First-principles data

- Ni3AgSn2Sb in Cm, at 12 GPa: DFT-PBEsol volume 15.5 Å³ per atom
- ScCo2In in Fm-3m: DFT (r2SCAN) density of states within about 0.2 eV of the Fermi level 0.331 states/eV per atom, mean Fermi velocity 2.797 10⁵ m/s
- PoCl₆F₂ in P-1: r2SCAN+SOC r2SCAN gap with the coupling 0.53 eV
- ScZr₂N₃ (001) in P4/nmm: DFT (r2SCAN) work function 2.09 eV
- PdAgZn₄ in C2/m: DFT (r2SCAN) formation energy -0.22 eV per atom
- LaAuAl₆ in P4/mmm: DFT-PBEsol lowest optical phonon at the zone centre (negative if imaginary) 63.81 cm⁻¹
- PtIn₂ in Fm-3m, -2.4% biaxial strain in the (111) plane: DFT (r2SCAN) volume 21.5 Å³ per atom [expt.: unstrained PtIn2 (Fm-3m): volume = 21.48 Å³/atom (diffraction)]
- Sr₂CaBiN in P4/mmm, at 600 K: r2SCAN+rVV10 cubic forces at classical thermal displacements percent of harmonic 23, four phonon percent of heat carrying phonons scattering 21, tunnelling percent of conductivity 11
- LaAu₂(SO₄)₄ in C2/m: DFT (r2SCAN) bulk over shear modulus 1.52, longitudinal sound speed 3.92 km/s, transverse sound speed 2.32 km/s, mean sound speed 2.57 km/s, Debye temperature 311 K, minimum lattice thermal conductivity 0.79 W/(m K)
- Ca₂ZnGe₃ in Pmm2: DFT (r2SCAN) unscreened plasma energy of free electrons 4.15 eV, least unscreened plasma energy over polarisations 2.93 eV, lowest plasmon 13.57 eV, sunlight absorbed by an opaque piece 51 %, daylight through a 10 nm film 28 %, width of hyperbolic range 0.00 eV
- Pd₁₂AlSn₃ in P4/mmm: DFT (r2SCAN) electrons per atom (filled shells, Pd 4d) 9.3, band centre from the Fermi level (filled shells, Pd 4d) -2.70 eV, electrons per atom (filled shells, Al 3p) 1.9, band centre from the Fermi level (filled shells, Al 3p) -3.83 eV, electrons per atom (filled shells, Sn 5s) 1.4, band centre from the Fermi level (filled shells, Sn 5s) -7.46 eV
- SrLaAu₂P₂ in P-3m1: DFT (LDA) volume 21.7 Å³ per atom